According to r²SCAN, at 300 K with vibrations, AgInS2 [R-3m] has a r2SCAN volume at 300 K including vibrational effects of 20.35 Å³ per atom. In experiments on AgInS2 (R-3m), the volume is 19.76 Å³/atom (diffraction).